Calculated properties

According to PBEsol, CsKLiGaF6 (F-43m, no. 216) has an electronic permittivity of 2.35, a lowest optical vibration at Γ of 93 cm⁻¹, a highest vibration at Γ, with the longitudinal shift of 481 cm⁻¹ and a mean frequency of the polar vibrations of 110 cm⁻¹.

At the MACE-MPA-0 (machine-learned potential) level, SnSi4C5 (I-4m2) shows an elastic constant C44 of 157.5 GPa, a Poisson's ratio (Hill average) of 0.240, a Vickers hardness (empirical estimate) of 18.54 GPa, a longitudinal speed of sound in a polycrystal of 9.263 km/s, a transverse speed of sound in a polycrystal of 5.418 km/s and an elastic Debye temperature of 791.2 K.

At the phonons alone in r2SCAN, at 300 K level, LuPd2Si2 (I4/mmm) shows a mean free path of electrons at 300 K in r2SCAN of 7.8 nm.

At the r2SCAN+U level, Au2AlCrO4 (R-3m, no. 166) shows a largest atomic moment of 2.42 μB, a magnetisation of 0.00 T and a lead of parallel spins over the best other order of -9 meV per magnetic atom.

At the r2SCAN level, HfZrCN (P4/mmm, no. 123) shows a bulk modulus of 257 GPa.

According to r2SCAN+rVV10, LiTl2IrCl6 (P-3m1, no. 164) has a static dielectric constant of 14.8.

According to PBEsol, antifluorite Mg2Si (-3% strain applied along the [001] axis) has a shear modulus (Hill average) of 45.38 GPa, a Young's modulus (Hill average) of 109.0 GPa, an energy relative to the unstrained cell of 6.975 meV/atom, a uniaxial stress, positive in tension of -3.396 GPa, a Poisson's ratio (Hill average) of 0.201 and a longitudinal speed of sound in a polycrystal of 7.676 km/s. Experiment gives unstrained Mg2Si (Fm-3m) a shear modulus of 47.6 GPa (single crystal, isotropic average of measured single-crystal elastic constants), a Young's modulus of 110 GPa (resonant ultrasound) and a Poisson's ratio of 0.18.

According to SevenNet-0 (machine-learned potential), rock salt SrTe has a volume of 38.1 Å³/atom.

At the PBE level, CoBe5 (F-43m) shows a volume of 8.1 Å³/atom.

According to r2SCAN, rutile-type RuO2 (biaxially strained by +3% in the (001) plane, cell otherwise fixed) has a density of states within about 0.2 eV of the Fermi level of 0.557 states/eV per atom, an energy relative to the unstrained cell of 32.33 meV/atom and a mean in-plane stress, positive in tension of 15.36 GPa.

According to r2SCAN, Mg2B24C (P-4n2, no. 118) (remark: without LO-TO splitting) has a highest zone-center phonon frequency of 1121 cm-1.

According to optB86b-vdW, AlB2-type ZrB2 (P6/mmm) (+1% biaxial strain in the (10-10) plane) has a density of states within about 0.2 eV of the Fermi level of 0.104 states/eV per atom, an energy relative to the unstrained cell of 3.584 meV/atom and a mean in-plane stress, positive in tension of 5.698 GPa.